DFT results

DFT-HSE06 predicts that BaTiNiP2 (I-4m2, no. 119) has a calculated E_g of 0.3 eV.
In the lab, Mn3Pt (Pm-3m) shows a volume of 14.08 Å³/atom (diffraction). TM predicts that Mn3Pt (Pm-3n, no. 223) (remark: doubtful) has a V/N of 13 Å³ per atom.
r²SCAN+rVV10 predicts that a vertical Mg(OH)2/GaSe heterostructure of monolayers has an interlayer adhesion energy of 12.5 meV Å⁻², a vertical distance between the layers of 2.49 Å and an interface dipole (ID) of -0.124 eV.
DFT-r2SCAN gives Sc4As3Se (Cmmm, no. 65) a maximum phonon energy of 34 meV.
DFT-r2SCAN gives BaZn2GaSn (I4mm) a R at λ = 450 nm of 56 %, a R at λ = 550 nm of 54 %, a R at λ = 633 nm of 51 % and a R at λ = 650 nm of 50 %.
DFT-r2SCAN gives Ca6Pd5Au (Immm) a perceptual lightness L* of 85, a CIELAB a* (+ red, − green) of 1, a b* (CIELAB color) of 13 and a C*_ab of 13.
DFT-r2SCAN gives BaHg2Sn2 (C2/m, no. 12) a V/N of 30 Å³ per atom.
DFT-r2SCAN gives the (010) surface of Th2FeB10 (Pbam) (ending in B over B and Th) an electron work function of 4.5 eV.
DFT-r2SCAN gives Ca3Ni4Si4 (Immm, no. 71) a bandwidth of hyperbolic dispersion of 0.00 eV and a mean ε2 over 800–2500 nm (interband only, no Drude term) of 34.
r²SCAN+rVV10 gives amorphous Hf66Al23Mg11 oxide (remark: a learned potential made the glass) an amorphous limit of thermal conductivity (Cahill–Pohl) at room temperature of 1.0 W m⁻¹ K⁻¹, a high-temperature amorphous limit of thermal conductivity (Cahill–Pohl) of 1.2 W m⁻¹ K⁻¹, a compressional wave velocity of 5.24 km/s and a transverse sound velocity of 2.74 km/s.
r²SCAN with HSE06 band edges predicts that nitrogen substituting for oxygen (N_O) in Na4MgTeO6 (C2, no. 5) (Wyckoff position 4c at (0.2, 0.65, 0.71), growth conditions giving the defect its lowest formation energy) has a formation energy for E_F in the middle of the band gap of 3.65 eV.
DFT-HSE06 predicts that Rb3InH6 (Cmc21, no. 36) has a calculated E_g of 3.8 eV.
DFT-r2SCAN predicts that Hf4Mn3Co (P2/m, no. 10) has a partial DOS of Hf 5d states at E_F per eV and Hf atom of 0.73, a partial DOS of Mn 3d states at E_F per eV and Mn atom of 0.54 and a partial DOS of Co 3d states at E_F per eV and Co atom of 0.22.
r²SCAN+rVV10 with HSE06 band edges predicts that antisite indium on the magnesium sublattice (In_Mg) in LiMg2InSe4 (Pmn21, no. 31) (growth conditions giving the lowest defect formation energy) has a formation energy at the VBM for charge state +1 of -1.73 eV and a formation energy at the VBM for charge state -1 of 3.82 eV.
DFT-r2SCAN gives CuZn2(PO4)2 (P-1, no. 2) a gravimetric heat capacity at constant volume (298 K) of 0.568 kJ/(kg K).
DFT-r2SCAN gives AgMg2GaS4 (I-42m, no. 121) an average on-site force constant of Ag of 44 N/m, an average on-site force constant of Mg of 111 N/m, an average on-site force constant of Ga of 187 N/m and an average on-site force constant of S of 140 N/m.
r²SCAN+SOC predicts that SnGe2TeSe2 (Cmc21, no. 36) has a valence-band spin splitting Δ_v of 34 meV and a conduction band spin-splitting energy of 78 meV.
HSE06+SOC predicts that MoP2 (Cmc21, no. 36) has an intrinsic Seebeck coefficient along the c axis at room temperature of 12 μV K⁻¹, an intrinsic Seebeck coefficient along the c axis at 600 K of 15 μV K⁻¹ and an intrinsic Seebeck coefficient along the c axis at 900 K of 15 μV K⁻¹.
DFT-r2SCAN predicts that Cu2In2SeS3 (C2, no. 5) has a κ_L along the highest-κ direction at room temperature (r2SCAN, BTE) of 7.61 W m⁻¹ K⁻¹.
DFT-r2SCAN gives GeSi2 (Imma, no. 74) a wavenumber of the lowest-lying optical phonon at the Brillouin zone centre (negative if imaginary) of 109.1 cm-1, a mean κ_lat (T = 300 K) of 54.47 W m⁻¹ K⁻¹ and an orientation-averaged phonon thermal conductivity at room temperature for isotopically pure material of 61.72 W m⁻¹ K⁻¹.
r²SCAN+rVV10 gives Pnma GeSe(001) on C2/c BiVO4(010) a W_sep of 0.35 J m-2, a closest atomic contact across the interface of 2.03 Å and a dipole-induced potential shift at the interface of -0.58 eV.
DFT-r2SCAN predicts that Sr2Fe2Sn2N (C2/m, no. 12) has a bulk modulus B of 56 GPa.
DFT-r2SCAN gives the (10-10) facet of Mg3Au (P-3c1, no. 165) (Mg-terminated, with MgAu beneath) an outward shift δz of outer Mg atoms with respect to mid-slab of -0.25 Å.
DFT-r2SCAN predicts that Ca4Au3Ga (Pmm2, no. 25) has a bulk modulus B of 48 GPa.
r²SCAN+rVV10 gives NaPb2GaBr6 (R3, no. 146) a principal EFG component V_zz at the Na site of 0.089 ×10²¹ V/m², an asymmetry parameter η of the Na EFG tensor of 0.00, a magnitude of the Na quadrupole coupling constant of 0.224 MHz, a highest Na NQR frequency of 0.112 MHz, a principal EFG component V_zz at the Ga site of 0.57 ×10²¹ V/m² and an asymmetry parameter η of the Ga EFG tensor of 0.00.
PET-OMat-S (machine-learned potential) predicts that Mo3WN4 (P-6m2, no. 187) (uniaxial strain ∥ [11-20]: -0.8%) has a wavenumber of the lowest-lying optical phonon at the Brillouin zone centre (negative if imaginary) of 126.7 cm-1.
DFT-r2SCAN gives La2Rh3IrSi4 (P-4m2, no. 115) a La 5d orbital occupancy per atom of 2.2, a centre of gravity of the occupied La 5d states with respect to the Fermi energy of -2.89 eV, a La 4f orbital occupancy per atom of 0.2, a centre of gravity of the occupied La 4f states with respect to the Fermi energy of -2.06 eV, a Rh 4d orbital occupancy per atom of 8.4 and a centre of gravity of the occupied Rh 4d states with respect to the Fermi energy of -3.04 eV.
r²SCAN+U gives Mn2NbV3O12 (P1, no. 1) an energy above hull (E_hull) of 18 meV per atom and a mass density of 4.34 g/cm3.
DFT-r2SCAN gives Na2SrSn3O8 (R3m) an electron effective mass in the ab plane of 0.32 mₑ and an electron effective mass along the c axis of 0.46 mₑ.
Experiment gives NbSe2 (P63/mmc) a band gap of 0 eV (a metal, no gap). r²SCAN+rVV10+SOC predicts that 1T-NbSe2 (P-3m1, no. 164) has a calculated E_g of 0.0 eV.
DFT-r2SCAN predicts that Y3Au2Zn2Si4 (Immm) has an interband imaginary permittivity ε″ at 0.5 eV of 39, an interband imaginary permittivity ε″ at 0.75 eV of 30, an interband imaginary permittivity ε″ at 1 eV of 22, an interband imaginary permittivity ε″ at 1.25 eV of 18, an interband imaginary permittivity ε″ at 1.5 eV of 17 and an interband imaginary permittivity ε″ at 2 eV of 17.
RPA+ on r²SCAN's orbitals gives migration of the platinum interstitial in ordered zinc-blende InGaAs2 (singly positive, unpaired electrons: 1) (remark: The search reached its limit of time before it had tried every likely hop, so a lower path is likelier than usual; r2SCAN's gap at that k-point is only 0.34 eV in one structure, and the RPA is unsure at small gaps; The program warned of lost_moment) an energy barrier E_mig for migration at least along [1 -1 0] of 0.68 eV.